With r2SCAN with HSE06's shift, we obtain for melt-quenched amorphous Si–Zn–Ti–O (22.4 at.% Si, 6.8 at.% Zn, 6.4 at.% Ti and 64.4 at.% O) (remark: a learned potential made the glass) a calculated Tauc gap of 4.77 eV and a refractive index at 633 nm of 1.649. Calculations on vanadium(III) oxyfluoride (VOF) (Pnma) with r2SCAN+U shifted to the HSE06 gap yield an onset of direct absorption at 1 per μm of 3.22 eV, a calculated onset above band gap of 0.16 eV, an onset of direct absorption at 10 per μm of 3.89 eV, a direct absorption at 589 nm of 0.00 per μm and an efficiency of an ideal solar cell 0.5 μm thick by direct absorption of 2.5 %. Calculations on HfTi2NiPd3As4 (Pm) with r2SCAN meta-GGA yield a resistivity times mean free path along worst axis of 141 ×10⁻¹⁶ Ω m². With r2SCAN meta-GGA, we obtain for Mo3Rh4 (Immm) a plasma frequency of 6.19 eV, a rms Fermi velocity of 5.25 ×10⁵ m/s, a resistivity times mean free path of 7.39 ×10⁻¹⁶ Ω m², a lowest plasma frequency of 4.12 eV, a highest plasma frequency of 7.42 eV and a resistivity times mean free path along best axis of 5.22 ×10⁻¹⁶ Ω m². Calculations on CsTl(SO4)2 (P-3) with r2SCAN meta-GGA yield a mean Bader charge (Cs) of 0.93 e, a mean Bader charge (Tl) of 1.88 e, a mean Bader charge (S) of 4.07 e and a mean Bader charge (O) of -1.37 e. With SevenNet-l3i5 (machine-learned potential), we obtain for BaRh2P2 (I4/mmm) an energy of formation of -0.99 eV/atom. With r2SCAN meta-GGA, we obtain for NiIr2Pt (P4mm) a mean Bader basin volume (Ni) of 9.8 Å³, a mean Bader basin volume (Ir) of 14.5 Å³ and a mean Bader basin volume (Pt) of 15.7 Å³. Calculations on Ni8As2P (C2/m) ((001)-plane biaxial strain: -0.8%) with r2SCAN meta-GGA yield a lattice constant a of 12.67 Å, a lattice constant b of 3.724 Å, a lattice constant c of 5.774 Å, a density of 8.692 g/cm³, a mean distance to the nearest neighbour of 2.280 Å and a shortest distance from P to its first shell of neighbours of 2.231 Å. Calculations on Fr2MoCuI6 (Fm-3m) (pressure: 0.5 GPa) with PBE0 (remark: not the ground state) yield a largest spin moment on one atom of 2.594 μB. With r2SCAN+rVV10, we obtain for SrCaAg2Sb2 (P-3m1) a shear modulus of 31.5 GPa, a Young's modulus of 78.6 GPa, a Poisson ratio of 0.25, a density of 6.12 g/cm³, a hydrostatic bulk modulus of 46.8 GPa and a universal anisotropy index of 0.68. With r2SCAN meta-GGA, we obtain for TiRuTe (F-43m) a powder d of 27.1 pm/V, a largest d with pump and harmonic polarised alike of 37.1 pm/V, a refractive index of 4.147 and a Miller ratio of 0.006 pm/V. Calculations on Y4C2Bi (Cmcm) with r2SCAN meta-GGA yield a field gradient Vzz (C) of -0.46 ×10²¹ V/m², a field gradient's asymmetry (C) of 0.70, a field gradient Vzz (Bi) of -16.2 ×10²¹ V/m², a field gradient's asymmetry (Bi) of 0.33, a quadrupole coupling size (Bi) of 165 MHz and a highest NQR line (Bi) of 27.2 MHz. Calculations on a cubic PbS(110)/trigonal Mg3Sb2(10-11) stack with r2SCAN+rVV10 yield a work of separation of 0.65 J/m² and a shortest distance across of 2.44 Å. Calculations on NiPt (Cmm2) with r2SCAN meta-GGA yield a plasma frequency of 4.68 eV, a rms Fermi velocity of 3.40 ×10⁵ m/s, a resistivity times mean free path of 9.54 ×10⁻¹⁶ Ω m², a lowest plasma frequency of 4.19 eV, a highest plasma frequency of 5.03 eV and a resistivity times mean free path along best axis of 8.34 ×10⁻¹⁶ Ω m². With MACE-MPA-0 (machine-learned potential), we obtain for RhPdAu7 (Imm2) a volume of 17.3 Å³/atom. Calculations on holes in ZrBeSi (P63/mmc) with r2SCAN + spin-orbit coupling (remark: The undoped crystal's own electrons and holes change the coefficient by 10 μV/K or more up to 10²¹ per cm³ at 300 K, up to 10²¹ at 600 K and up to 10²¹ at 900 K, and the second set's often at heavier doping and lower temperature too. Those values, of which some even have their sign reversed, hang on the overlap, and on giving electrons and holes the same relaxation time. HSE06 gives these bands no gap) yield a Seebeck coefficient at 900 K (doping 1e+18 per cm³) of -15 μV/K, a Seebeck coefficient at 900 K (doping 1e+19 per cm³) of -15 μV/K, a Seebeck coefficient at 900 K (doping 1e+20 per cm³) of -10 μV/K and a Seebeck coefficient at 900 K (doping 1e+21 per cm³) of 30 μV/K. With DFT (PBEsol), we obtain for Y2PdGa (Amm2) a phonon-limited resistivity at 300 K of 106.7 μΩ cm. Calculations on Sc4AsTe4 (I4/m) with WC yield a density of states within about 0.2 eV of the Fermi level of 0.404 states/eV per atom. Calculations on a-HfO2 with a crystalline MoTaN2 metal gate with r2SCAN with HSE06 band edges (remark: a learned potential made the glass; doubtful) yield a hole barrier of 3.298 eV. With r2SCAN meta-GGA, we obtain for ZrTiN2 (R-3m) an electrons per atom (filled shells, Zr 4d) of 2.4, a band centre from the Fermi level (filled shells, Zr 4d) of -4.49 eV, an electrons per atom (filled shells, Ti 3d) of 2.5, a band centre from the Fermi level (filled shells, Ti 3d) of -3.75 eV, an electrons per atom (filled shells, N 2p) of 4.2 and a band centre from the Fermi level (filled shells, N 2p) of -5.35 eV. With vdW-DF2, we obtain for BiGaO2S (P4mm) a hole mass (harmonic mean over directions) of 0.813 m_e, a shear modulus (Hill average) of 35.10 GPa, a Young's modulus (Hill average) of 92.02 GPa, an elastic constant C11 of 136.8 GPa and an elastic constant C12 of 88.99 GPa. Calculations on Mg5Ta3N8 (R-3m) with r2SCAN meta-GGA yield an absorption of a small sphere in water (400 to 700 nm) of 4.2 μm²/μm³ and an absorption of a small sphere in water (700 to 1350 nm) of 13 μm²/μm³. Calculations on Al4GeO8 (C2/m) (at a temperature of 300 K) with r2SCAN meta-GGA yield a median speed (heat carriers along the worst direction) of 3.1 km/s and a median lifetime (heat carriers along the worst direction) of 15 ps. With HSE06 + spin-orbit coupling, we obtain for holes in lithium silicofluoride (Li2SiF6) (P321) (remark: The holes are so heavy that they may hop rather than move in bands, which the calculation assumes) a highest power factor over relaxation time (300 K) of 8.4 ×10¹⁰ W/(m K² s), a highest power factor over relaxation time (600 K) of 6.9 ×10¹⁰ W/(m K² s) and a highest power factor over relaxation time (900 K) of 5.8 ×10¹⁰ W/(m K² s). With r2SCAN meta-GGA, we obtain for LaAu4Sn6 (I-42m) a mean Bader charge (La) of 1.67 e, a mean Bader charge (Au) of -1.02 e and a mean Bader charge (Sn) of 0.40 e. Calculations on a body-centered cubic Ra(100)/tetragonal AlGaAs2(001) [zincblende (100)] stack with r2SCAN+rVV10 yield a shortest distance across of 3.08 Å and an interface dipole of -2.16 eV. Calculations on C3H8ON2 (Fdd2) with r2SCAN+rVV10 yield an elastic constant (C11) of 14.4 GPa, an elastic constant (C12) of 10.9 GPa, an elastic constant (C13) of 5.9 GPa, an elastic constant (C22) of 16.0 GPa, an elastic constant (C23) of 3.8 GPa and an elastic constant (C33) of 57.7 GPa. Calculations on Rb2Cu2STe (Amm2) (under uniaxial strain of -3% in the [010] direction) with r2SCAN meta-GGA yield a volume of 33.8 Å³/atom. With a hybrid's calculation of manganese's light (HSE06 ΔSCF on r2SCAN+U's structure, scaled to measurement), we obtain for Mg3ZnO4 (I4/mmm) an energy of Mn²⁺'s emission of 1.67 eV. Calculations on SrIrAl2 (Cmcm) with r2SCAN meta-GGA yield an elastic constant (C11) of 167 GPa, an elastic constant (C12) of 17.8 GPa, an elastic constant (C13) of 59.2 GPa, an elastic constant (C22) of 94.8 GPa, an elastic constant (C23) of 35.5 GPa and an elastic constant (C33) of 133 GPa. Calculations on CaAgVO4 (Pnma) with r2SCAN meta-GGA yield an energy of formation of -2.41 eV/atom. With DFT (PBEsol), we obtain for a (001) thin film of RuIr3Co (~10 Å thick, indexed on the ordered crystal's axes, outermost Ir replaced by Rh) a net moment of 0.25 μB/atom.